Calculated properties

CsNaO (P4/nmm) by r2SCAN+rVV10 -> volume 20 A^3/atom
CrLiO₄Ta (Imma) by r²SCAN -> magnetic moment 0.0 μB/atom
KNaLi2O2 (P4/nmm) by r²SCAN -> shear modulus G 28 GPa, tensile modulus 72 GPa
As₄In₃Mn (P4̄3m) by PBE -> volume 28 A^3/atom
mercury dibromide (R3̄m) by SCAN -> theoretical E_g (direct) 2.011 eV [measured: HgBr2 (Cmc21): band gap 3.6 eV]
KNaPdTe₂ (Cmc2₁), treated as non-magnetic by r²SCAN -> theoretical E_g^dir 1.12 eV
NiW (Pm3̄m), lattice fixed to that of WMo by optB88-vdW -> DOS within ~0.2 eV of E_F 1.633 states/eV per atom, Fermi-surface average of v_F 2.757 10⁵ m/s, largest atomic spin magnetic moment 0.000 μ_B, ħω_p (directional average) 5.232 eV, direction-averaged ρλ 6.918 10⁻¹⁶ Ω m²
Se₇V₃ (C2/m) by PBE -> maximum on-site magnetic moment 0.55 μ_B, μ_0M_s 0.04 T, abs((N_↑ − N_↓)/(N_↑ + N_↓)) at E_F 6 %, energy of the lowest non-ferromagnetic order relative to the ferromagnetic state -3 meV per magnetic atom
α-cesium hydrogen fluoride by r²SCAN -> mass density 3.925 g/cc, mean nearest-neighbor separation 1.627 Å, unit-cell parameter a 6.106 Å, unit cell dimension c 7.803 Å, average distance between Cs and its 8 nearest neighbours 3.082 Å [measured: density 3.86 g/cm³ (tetragonal, 298 K), a = 6.14, c = 7.84 Å (α, 313 K)]
Pb2(SO4)F2 (C2/m) by r2SCAN+rVV10 -> mass density 6.30 g/cc, cohesive energy 4.34 eV per atom [measured: Pb2(SO4)F2 (grandreefite, C2/c): density 6.96 g/cm³ (single crystal, calculated from X-ray cell)]
HfSiC2 (P-4m2) by PBEsol -> bulk modulus B 176 GPa
Al₃W₂ (I4/mmm) by PET-OMAD-S (machine-learned potential) -> Hill-averaged shear modulus G_H 40.14 GPa, polycrystalline Young's modulus (Hill) 111.0 GPa, c11 176.4 GPa, c12 175.8 GPa, c13 110.4 GPa, c33 276.3 GPa
iridium, +1.2% axial strain in the [001] direction by PBE -> DOS within ~0.2 eV of E_F 0.960 states/eV per atom, Fermi-surface average of v_F 7.684 10⁵ m/s, ħω_p (directional average) 10.41 eV, Drude ħω_p (ab-plane component) 10.40 eV, Drude ħω_p (c-axis component) 10.44 eV, direction-averaged ρλ 3.729 10⁻¹⁶ Ω m² [measured: Ir (Fm-3m): product of resistivity and mean free path 3.8 10⁻¹⁶ Ω m² (film, 295 K, by Fuchs' model, Fuchs-Sondheimer fit of resistivity against thickness)]
Bi₂S₆SnTl₂ (P3̄1m) by r2SCAN+rVV10 -> heat of formation -0.5 eV per atom
VWRe (P4mm) by r²SCAN -> heat of formation -0.2 eV per atom
rock-salt scandium monosulphide, +1.6% axial strain in the [001] direction by optB86b-vdW -> product of resistivity and electron mean free path in the ab plane 8.369 10⁻¹⁶ Ω m², (ρλ)_c 8.660 10⁻¹⁶ Ω m²
La2PtO4 (I4/mmm) by HSE06 -> heat of formation -2.6 eV per atom
HgS₂Ta (R3̄m) by r2SCAN+rVV10 -> magnetic moment 0.0 μB/atom
MoN₄NbTi₂ (Cmmm) by PBEsol -> heat of formation -1.3 eV per atom
NbSbO4 (Cc) by G0W0 with spin-orbit coupling -> theoretical bandgap energy 4.2 eV [measured: NbSbO4 (Pna21): band gap 3.1 eV (powder)]
ordered Ba₀.₅Ca₀.₅Te (P4/nmm) by r2SCAN+rVV10 -> magnetic moment 0.0 μB/atom
Ir₂Lu₇Se₂ (Imm2) by PBE -> mass density 11.31 g/cc, energy above the lowest-energy combination of other phases -43 meV atom⁻¹, cohesive energy 5.50 eV per atom, total DOS at the Fermi energy 0.49 per eV per atom
BiKOSe (P4/nmm) by HSE06 -> theoretical bandgap energy 1.3 eV
gallium mononitride by HSE06 -> theoretical bandgap energy 3.2 eV [measured: band gap 3.4 eV (wurtzite, optical)]
CrCs₂S₂ (Ibam), double counting: following, kelvin: 600 by PBEsol+DMFT at 600 K, paramagnetic -> DMFT band gap in the paramagnetic phase 0.0 eV, maximum persistent local moment μ_loc (one Cartesian component, paramagnetic DMFT) 3.8 μ_B, highest DMFT-calculated instantaneous local moment along the quantization axis 3.97 μ_B
ordered Mg₀.₅Hg₀.₅S (P4̄m2), -2% isotropic strain within the (001) plane by PBE -> effective mass of electrons 0.15 m₀
KMnGa2O5 (C2/m) by r2SCAN+U -> mass density 4.59 g/cc, energy above the lowest-energy combination of other phases 80 meV atom⁻¹
AuY (Pm3̄m), lattice fixed to that of YCu by AM05 -> DOS within ~0.2 eV of E_F 0.620 states/eV per atom, Fermi-surface average of v_F 6.371 10⁵ m/s
CdMgSe₄Si (I4̄) by r²SCAN -> clamped-ion permittivity ε_∞ computed with the r2SCAN functional 5.74
Al₃PSb₂ (P3m1) by GW (G0W0 from LDA) -> theoretical E_g (direct) 0.512 eV
NC–Si–O–Si–Br dimers at +1.5% strain by PBE -> energy cost of strain and steric crowding 0.52 eV per dimer
Al₂CuRh (Fm3̄m) by PET-OMat-S (machine-learned potential) (remark: without LO-TO splitting) -> highest optical phonon frequency at Γ 297 1/cm